- ScOBr in Pmmn, Br and O on each other's sites, charge: 0: r2SCAN+rVV10 (remark: ends as another defect, in which an exchanged atom lies far from the site that it was given) site-exchange energy for two neighboring atoms 3.26 eV
- hexagonal Zn3Ba4Si5 in P-6m2, no. 187: r²SCAN (remark: metallic, and in good metals electrons carry most of the heat) Pugh's ratio B/G 1.55, longitudinal acoustic velocity 4.37 km/s, shear wave velocity 2.57 km/s, average sound speed v_avg 2.85 km/s, Debye temp. 285 K, theoretical minimum κ_L 0.59 W/(m·K)
- tetragonal Cr4Mo(101) surface in I4/m, no. 87, 10.6 Å film: r²SCAN density of electronic states g(E) within roughly 0.2 eV on either side of the Fermi level 0.896 states/eV per atom
- monoclinic HgC4N3H5Cl2 in P21/m, no. 11: HSE06 clamped-ion dielectric permittivity ε(∞) 3.23, index of refraction (n) 1.80, birefringence magnitude 0.139, below-gap reflectance 0.081, electronic dipole polarizability 18.4 Å³ per formula unit
- MgAl2O4(111) [Fd-3m] on top of MoS2(0001) [P63/mmc]: r2SCAN+rVV10 interfacial work of separation 0.91 J m-2, minimum interfacial distance 2.33 Å, dipole-induced potential shift at the interface -0.90 eV
- Sc2MnPt3Si4 in P-4m2: r²SCAN main component V_zz of the EFG tensor at Sc 1.96 ×10²¹ V/m², quadrupole asymmetry parameter for scandium 0.40, size of the Sc NMR quadrupolar coupling C_Q 10.4 MHz, max. NQR freq. (Sc) 2.20 MHz, main component V_zz of the EFG tensor at Mn 1.49 ×10²¹ V/m², quadrupole asymmetry parameter for manganese 0.87
- orthorhombic HfRa2O4 in Pbam, no. 55: G0W0 from r2SCAN (with r2SCAN's spin-orbit coupling added) calculated minimum direct band gap (G0W0+SOC) 4.64 eV, calculated difference between the direct and fundamental band gaps (G0W0+SOC) 0.21 eV
- tetragonal RuCuCe2Si2 in P-4m2, no. 115, +0.75% biaxial strain in the (001) plane: r²SCAN net magnetic moment μ 0.44 μ_B/atom
- tetragonal ZnHg2Mg2S5 in I-4m2, no. 119: MACE-MPA-0 (machine-learned potential) bulk modulus K 55 GPa
- C6H6ClO2PSn in P-1: r2SCAN+rVV10 high-frequency edge of the phonon DOS 3176 cm-1
- trigonal VTiCl6 in P-31m, no. 162: r2SCAN+U+rVV10 shifted to the HSE06 gap static refractive index n(0) 2.27, clamped-ion dielectric permittivity ε(∞) 5.14, optical birefringence (λ → ∞) 0.789, birefringence (λ = 589 nm) 1.806, direct absorption onset at α = 1 μm⁻¹ 1.49 eV, calculated absorption edge offset above E_g 0.02 eV
- monoclinic GaPbF5 in C2/c, no. 15: r²SCAN 4p orbital population per Ga atom (occupied states) 0.6, occupied Ga 4p band center relative to the valence band maximum -3.89 eV, 2p orbital population per F atom (occupied states) 5.6, occupied F 2p band center relative to the valence band maximum -2.50 eV
- amorphous Si58Al30Zr12 oxide: r2SCAN+rVV10 (remark: a learned potential made the glass; this method failed its lab check; its conductivities tend to be low) k_AF (T = 600 K) 0.978 W/(m·K)
- MgPd2Sb in P4/mmm: r²SCAN E_f -0.56 eV atom⁻¹
- triclinic MoSrN3 in P1, no. 1, O substitutional on N, site 1a at 0.06 0.11 0.42, in equilibrium with the phases into which the crystal would decompose: r2SCAN with HSE06 band edges (remark: further charges may be stable) defect formation energy at mid-gap -0.30 eV
- orthorhombic GaIrSi in Cmce, no. 64: r²SCAN elastic shear modulus 100 GPa, modulus of elasticity 252 GPa
- triclinic C18H20 in P-1, no. 2: r2SCAN+rVV10 mean Bader basin volume V_Bader of C 10.1 Å3, mean Bader basin volume V_Bader of H 7.0 Å3
- orthorhombic CuNa2H3 in Cmce, no. 64, antisite Cu on the Na sublattice, site 8f at 0 0.05 0.15, in equilibrium with the phases into which the crystal would decompose: r2SCAN with HSE06 band edges formation energy in the +2 charge state with the Fermi level at the valence band maximum 1.15 eV, formation energy in the +1 charge state with the Fermi level at the valence band maximum 0.76 eV, formation energy in the 0 charge state with the Fermi level at the valence band maximum 1.12 eV, formation energy in the -1 charge state with the Fermi level at the valence band maximum 4.72 eV, formation energy in the -2 charge state with the Fermi level at the valence band maximum 7.20 eV
- CuPdF4 in P21/c, at 300 K: r2SCAN+rVV10 median group velocity of heat-carrying phonons along the direction of lowest thermal conductivity 1.2 km/s, median lifetime of phonons carrying heat along the worst-conducting direction 6.6 ps
- Zr5Ru4Pt in P4/mmm: r²SCAN CIE L* 74, color coordinate a* 2, CIE b* 2, C* 3
- cubic Co6Mn2C in Fm-3m, no. 225: r²SCAN unscreened plasma energy of the conduction electrons 3.72 eV, lowest plasmon excitation energy 14.72 eV, absorptance averaged over the solar spectrum in the opaque limit 41 %, T_lum (film thickness 10 nm) 20 %, absorptive part ε_2 of the interband dielectric function averaged from 800 to 2500 nm 36
- rhombohedral PtBa2Se in R-3m, no. 166, at 300 K: r2SCAN+rVV10 3rd-order/2nd-order force ratio in percent for thermal displacements with classical statistics 21, four-phonon scattering as a percentage of all scattering of heat-carrying phonons 10, percentage of κ_lat carried by phonon coherences 2
- trigonal RuMo2 in P-3m1, no. 164: PBEsol lowest ω_opt(Γ) (< 0 if imaginary) -60.39 cm-1
- wolframite-type VInO4, -1.5% biaxial strain in the (100) plane: r2SCAN+SOC mean atomic volume 10.8 A^3/atom [observed: unstrained VInO4 (Cmcm): volume = 13.53 Å³/atom (diffraction)]
- rhombohedral Zn2CdMgS4 in R3m, no. 160: HSE06 calculated minimum vertical band gap 2.880 eV
- Rh2O3(II)-type In2O3: r²SCAN ν of the strongest IR band 316 cm-1, IR intensity of the most intense mode 522 km/mol, sum of infrared (IR) band intensities 3422 km/mol, largest ω_LO among the polar modes 608 cm-1
- monoclinic CaSe2O6 in P21/c, no. 14: r²SCAN conduction-band density-of-states effective mass 4.1 m0, N_c at 300 K 2.1e+20 cm⁻³, spacing of the two lowest CBs 0.00 eV, hole effective mass m_p* 3.6 m0, DOS effective mass m*_DOS (holes) 3.4 m0, hole effective density of states (Nv) at 300 K 1.6e+20 cm⁻³
- tetragonal GaPd6Nb in P4/mmm, no. 123: BEEF-vdW E_f -0.45 eV atom⁻¹
- hexagonal FeNb3Zr2 in P63/mmc, no. 194: PBE net magnetic moment μ 0.00 μ_B/atom
- monoclinic Er2SiO5 in P21/c, no. 14: r²SCAN mean Bader basin volume V_Bader of Er 12.4 Å3, mean Bader basin volume V_Bader of Si 2.8 Å3, mean Bader basin volume V_Bader of O 13.9 Å3
- PrLuSe3 in Cmcm: HSE06+D3 (remark: 4f levels left out) calculated electronic band gap 0.99 eV [observed: band gap = 1.56 eV (powder, diffuse reflectance)]
- monoclinic Zn11PdHf in C2/m, no. 12: r²SCAN Hf 5d PDOS at E_F (states/eV/Hf atom) 0.99, Pd 4d PDOS at E_F (states/eV/Pd atom) 0.17, Zn 3d PDOS at E_F (states/eV/Zn atom) 0.007